{"compound": "Y5Ge1.5Si1.5", "space_group": "P63/mcm", "system": "random alloy", "method": "DFT-r2SCAN", "energy of formation [eV/atom]": -0.86}
{"compound": "K4CeY3Se8", "space_group": "R-3m", "method": "r2SCAN+rVV10", "energy of formation [eV/atom]": -2.05}
{"compound": "Pt3Si2", "space_group": "P-3m1", "method": "PET-OMAD-S (machine-learned potential)", "energy of formation [eV/atom]": -0.56}
{"compound": "Sr3Pt2Cu4", "space_group": "C2/m", "method": "DFT-r2SCAN", "energy of formation [eV/atom]": -0.39}
{"compound": "NbMo2C2", "space_group": "R-3m", "method": "DFT-r2SCAN", "energy of formation [eV/atom]": -0.28}
{"compound": "Ti2VGa", "space_group": "P4/mmm", "method": "DFT-r2SCAN", "energy of formation [eV/atom]": -0.32}
{"compound": "GdPd", "space_group": "Cmcm", "method": "DFT-PBE", "energy of formation [eV/atom]": -0.87, "lab value": "formation enthalpy = -165.2 kJ/mol (powder, direct synthesis calorimetry)"}
{"compound": "NaAu2Si", "space_group": "Pnma", "method": "DFT-r2SCAN", "energy of formation [eV/atom]": -0.28}
{"compound": "InAl3N3As", "space_group": "P3m1", "method": "DFT-r2SCAN", "remark": "doubtful", "energy of formation [eV/atom]": -0.71}
{"compound": "Mn2Co3Ga", "space_group": "Cmmm", "method": "DFT-r2SCAN", "energy of formation [eV/atom]": -0.17}
{"compound": "YScZr2N4", "space_group": "Imma", "method": "DFT-r2SCAN", "energy of formation [eV/atom]": -2.01}
{"compound": "HfZrSiP", "space_group": "R3m", "method": "DFT-HSE06", "remark": "doubtful: it includes the strain energy of another functional's geometry", "energy of formation [eV/atom]": -0.98}
{"compound": "Pt2Si2S5O", "space_group": "Cm", "method": "rVV10", "energy of formation [eV/atom]": -0.79}
{"compound": "CuMnIn4Se8", "space_group": "R3m", "method": "r2SCAN+rVV10", "energy of formation [eV/atom]": -0.64}
{"compound": "ordered SrMgGe0.5Si0.5", "space_group": "P-6m2", "method": "DFT-r2SCAN", "energy of formation [eV/atom]": -0.48}
{"compound": "Mg2ZnN2", "space_group": "C2/m", "method": "DFT-HSE06", "energy of formation [eV/atom]": -0.48}
{"compound": "LaAu5Ge2", "space_group": "Immm", "method": "DFT-r2SCAN", "energy of formation [eV/atom]": -0.37}
{"compound": "Cs4TlPu3O12", "space_group": "I4/mmm", "method": "r2SCAN+U", "energy of formation [eV/atom]": -2.31}
{"compound": "KTlCu2Br4", "space_group": "I222", "method": "DFT (LDA)", "energy of formation [eV/atom]": -0.97}
{"compound": "LiAc2TaS6", "space_group": "R-3", "method": "DFT-r2SCAN", "energy of formation [eV/atom]": -1.89}
{"compound": "ordered Cd0.5Zn0.5In2O4", "space_group": "R3m", "method": "r2SCAN+rVV10", "energy of formation [eV/atom]": -1.74}
{"compound": "Ta4SiC5", "space_group": "R3m", "method": "r2SCAN+rVV10", "energy of formation [eV/atom]": 0.39}
{"compound": "EuAlB3O7", "space_group": "Cmme", "method": "DFT-r2SCAN", "energy of formation [eV/atom]": -2.93}
{"compound": "YSiTe3", "space_group": "P-31m", "method": "r2SCAN+rVV10", "remark": "doubtful: it includes the strain energy of another functional's geometry", "energy of formation [eV/atom]": -0.91}